Crystal, Symmetry, System, Method, Remark, Result, measured
BaMg2Au4Zn, R-3m, -, r²SCAN, -, imaginary part of the interband dielectric function at 3 eV 6.4; imaginary part of the interband dielectric function at 5 eV 4.1, -
indium antimonide (110) [F-43m]/osmium monosilicide (110) [P213] junction, -, -, r2SCAN+rVV10, -, interfacial work of separation 2.00 J/m²; d_min (film–substrate) 2.73 Å; interface dipole -1.39 eV, -
NpPb2SrO8, "Cmmm, #65", -, r²SCAN, -, electron band mass 0.79 m₀, -
half-Heusler FeNbSb, -, -, HSEsol, -, calculated band-gap energy 1.24 eV, "band gap = 0.51 eV (at an unstated temperature, from high-temperature transport measurements)"
Pt2Eu5, "C2/c, #15", -, r²SCAN, -, electronic density of states at the Fermi level N(EF) 0.77 per eV per atom, -
Sc2CuSi, P21/m, -, r²SCAN, -, G 55.9 GPa; E 141 GPa; lateral contraction ratio ν 0.26; ρ_calc 4.17 g/cm3; bulk modulus 94.7 GPa; universal anisotropy index A^U 0.87, -
C8H10K2O10, "P21/c, #14", -, r2SCAN+rVV10, -, average atomic basin volume of potassium from Bader analysis 19.1 Å³; average atomic basin volume of hydrogen from Bader analysis 3.2 Å³; average atomic basin volume of carbon from Bader analysis 6.1 Å³; average atomic basin volume of oxygen from Bader analysis 17.0 Å³, -
C14H18Ag2Cl4N2, "C2/m, #12", -, HSE06+D3(BJ), -, calculated band-gap energy 1.28 eV, -
PdCoP, "P4/nmm, #129", -, r²SCAN, -, G 72.4 GPa; E 193 GPa; lateral contraction ratio ν 0.34; ρ_calc 8.75 g/cm3; bulk modulus 196 GPa; universal anisotropy index A^U 0.39, -
Fe1−xCrx (x = 0.25), "Im-3m, #229", random alloy, r²SCAN, "One of its two starts of the spins gave no result, and may have been far lower, so its energies are only upper limits", alloy formation energy relative to the end members 110.6 meV/atom; enthalpic interaction parameter 0.590 eV per shared site; net magnetic spin moment μ_spin 1.62 μB per atom; ρ_calc 7.65 g/cm3; V/V_Vegard − 1 -1.3 %, -
NbZrTa8, "P-1, #2", -, PBEsol, -, density of electronic states g(E) within roughly 0.4 eV on either side of the Fermi level 1.400 states/eV per atom; G_VRH 50.76 GPa; Hill Young's modulus EH 139.6 GPa; highest phonon frequency at q = 0 for the cell used in the calculation 174.4 cm^-1; ΔE_mix vs. I4/m Ta4Nb and I4/m Ta4Zr 12.23 meV/atom; νH 0.375, -
PuMn2O6, "Pnnm, #58", -, r2SCAN+U, -, local magnetic moment on Mn 3.36 μ_B; local magnetic moment on Pu 2.07 μ_B, -
NiMg4Sb, "Immm, #71", -, r²SCAN, -, "CIELAB lightness L* 82; CIELAB red-green coordinate a* 1; b* 1; CIE 1976 a,b chroma 1", -
SmPtAs, P63/mmc, -, r²SCAN, "metallic, and in good metals electrons carry most of the heat", electronic contribution to the thermal conductivity at 300 K (Wiedemann–Franz law) 14 W/m·K; bulk-to-shear modulus ratio 2.34; P-wave velocity VP 4.12 km s⁻¹; shear-wave speed cs 2.15 km s⁻¹; vm 2.41 km s⁻¹; T_Debye 260 K; lower limit of lattice thermal conductivity 0.62 W/m·K, -
Cu2SnS2, Pm, -, r²SCAN, without LO-TO splitting, highest Γ-point phonon frequency 310 cm^-1, -
Ba9Ge4O, "I4/m, #87", electrons, HSE06 + spin-orbit coupling, -, "Seebeck coefficient (1e+18 cm⁻³ doping, 600 K) -319 μV/K; Seebeck coefficient (1e+19 cm⁻³ doping, 600 K) -287 μV/K; Seebeck coefficient (1e+20 cm⁻³ doping, 600 K) -154 μV/K; Seebeck coefficient (1e+21 cm⁻³ doping, 600 K) -54 μV/K", -
Nb2OF8, P2/c, -, r2SCAN+rVV10, -, K0 16 GPa, -
Fe3Co2P6TeO24, "P1, #1", -, r2SCAN+U, -, magnitude of the spin contribution to the cobalt magnetic moment in the presence of SOC 2.67 μ_B; magnitude of the spin contribution to the iron magnetic moment in the presence of SOC 4.02 μ_B; net spin moment with SOC 2.00 μB per formula unit, -
BaSeSO6, R3, -, HSE06+D3(BJ), -, electron band mass 1.61 m₀, -
CuAgSbS4, "Imma, #74", -, r²SCAN, -, antimony electric field gradient (Vzz) -2.10 ×10²¹ V/m²; Sb quadrupolar asymmetry parameter ηQ 0.78; unsigned quadrupole coupling constant (QCC) of Sb 27.6 MHz; position of the highest-frequency peak in the antimony NQR spectrum 7.56 MHz, -
pseudobrookite-type Ti2CoO5, -, -, r2SCAN+U, -, G 70.3 GPa; E 188 GPa; lateral contraction ratio ν 0.33; ρ_calc 4.24 g/cm3; bulk modulus 186 GPa; universal anisotropy index A^U 0.19, -
C4H6CuN3, "I-42d, #122", -, r2SCAN+rVV10, -, hole effective mass mh* in the (001) plane 42 m₀; c-axis hole effective mass 3.1 m₀, -
Rb2P3, "Fmmm, #69", -, r2SCAN+rVV10, -, G 9.8 GPa; E 25.2 GPa; lateral contraction ratio ν 0.28; ρ_calc 2.81 g/cm3; bulk modulus 19.2 GPa; universal anisotropy index A^U 0.33, -
Au2Sr5O8, "I4/mmm, #139", -, r²SCAN, -, specific heat at constant volume at 298 K 0.330 kJ/(kg K), -
SnSb4As3, P-3m1, -, G₀W₀@r2SCAN, -, hot-electron lifetime at 2 eV (G0W0) 12.3 fs; G0W0 electron inelastic mean free path at 2 eV 5.4 nm; G0W0 electron inelastic mean free path at 5 eV 1.3 nm; quasihole lifetime at 2 eV from one-shot GW 15.8 fs; hot-hole inelastic mean free path λh at 2 eV from one-shot GW 9.3 nm, -
NpBr3, "P63/m, #176", -, r2SCAN+U, -, magnitude of the spin contribution to the neptunium magnetic moment in the presence of SOC 3.72 μ_B; net spin moment with SOC 3.88 μB per formula unit, -
AuLuO2, "P63/mmc, #194", -, LDA, -, formation enthalpy -2.48 eV atom⁻¹, -
Ru2SrSi2, "Fddd, #70", 99Ru Mössbauer spectrum, r²SCAN, -, Ru IS vs. Ru metal -0.23 mm/s; electric quadrupole interaction parameter eQV_zz for ruthenium 0.66 mm/s; ruthenium electric field gradient (Vzz) 8.47 ×10²¹ V/m²; Ru quadrupolar asymmetry parameter ηQ 0.12, -
RhNiNb6, "Pm-3, #200", -, r²SCAN, -, ρ_calc 8.95 g/cm3; signed distance to the hull of all other phases (positive above) 33 meV/atom; cohesive energy Ec 6.28 eV atom⁻¹; Fermi-level density of states 0.76 per eV per atom, -
YGdO2, "P63/mmc, #194", -, r²SCAN, -, formation enthalpy -3.10 eV atom⁻¹, -
Fe2CoSe4, "C2/m, #12", -, r²SCAN, -, formation enthalpy -0.30 eV atom⁻¹, -
Sr2Pd2Au2SiGe3, C2, -, PET-OMat-S (machine-learned potential), -, isotropic aggregate VS 1.865 km s⁻¹; ΘD (elastic) 226.4 K, -